tetragonal Rb2Cs3Cl3F2 (I4/mmm, #139) by r²SCAN+rVV10 => E_hull 76 meV per atom, E_coh 3.47 eV/atom, ρ_calc 3.36 g/cm^3
orthorhombic GeS by vdW-DF-cx => a-axis length 10.380 Å, unit-cell parameter b 3.669 Å, cell parameter along the c axis 4.195 Å [measured: a = 10.47, b = 3.64, c = 4.3 Å (295 K, on the paper's own axes)]
orthorhombic TcFr3O4 (Pmn2_1, #31) by r²SCAN+rVV10 => Tc–O nearest-neighbor distance 1.83 Å, Fr–O nearest-neighbor distance 2.90 Å
tetragonal InMgLa2 (P4/mmm, #123) by r2SCAN meta-GGA => energy width ΔE of the hyperbolic window 0.00 eV, average interband ε₂ between 800 and 2500 nm 29
huanzalaite (WMgO4), aluminum dopant on a magnesium site (AlMg), in the growth limit that most favours this defect by r²SCAN with HSE06 band edges (remark: further charges may be stable) => formation energy with the Fermi level at midgap -0.61 eV
amorphous Ta54Mg37Hf9 oxide by r2SCAN meta-GGA (remark: a learned potential made the glass) => static relative permittivity 18.737
cubic GaRhCoV (F-43m, #216) by r2SCAN meta-GGA => elastic constant C11 264 GPa, elastic constant C12 187 GPa, elastic constant C44 130 GPa
amorphous B39H35N26 at 2.630 g/cm³ by r²SCAN+rVV10 (remark: a learned potential made the glass; the glass is under strong stress) => high-frequency dielectric constant 5.41, static relative permittivity 8.94
monoclinic YLa5N6 (C2/m, #12), holes by r²SCAN+SOC (remark: The undoped crystal's own electrons and holes change the coefficient by 10 μV/K or more up to 10¹⁸ per cm³ at 300 K, up to 10²⁰ at 600 K and up to 10²⁰ at 900 K, and the second set's often at heavier doping and lower temperature too. Those values, of which some even have their sign reversed, hang on the gap, and on giving electrons and holes the same relaxation time. r2SCAN usually makes a gap too narrow. HSE06 gives these bands a gap of 0.74 eV) => Seebeck coefficient at 600 K and a carrier concentration of 1e+18 cm⁻³ -134 μV/K, Seebeck coefficient at 600 K and a carrier concentration of 1e+19 cm⁻³ 36 μV/K, Seebeck coefficient at 600 K and a carrier concentration of 1e+20 cm⁻³ 293 μV/K, Seebeck coefficient at 600 K and a carrier concentration of 1e+21 cm⁻³ 149 μV/K
orthorhombic V3NbO8 (Amm2, #38) by r²SCAN+U => net spin moment 0.33 Bohr magnetons per atom
HoBi2O4Cl (P4/mmm) by r2SCAN meta-GGA (remark: 4f levels left out) => E_hull 0.0 meV per atom, ρ_calc 8.53 g/cm^3, formation energy per atom including spin-orbit coupling -2.166 eV/atom
monoclinic CeNa2GeTe4 (P2/m, #10) by r²SCAN+rVV10 shifted to the HSE06 gap => long-wavelength refractive index 3.31, ε_inf 11.0, n at 589 nm 3.20, static electronic birefringence 0.611, birefringence at a wavelength of 589 nm 0.312, direct absorption onset at α = 1 μm⁻¹ 0.93 eV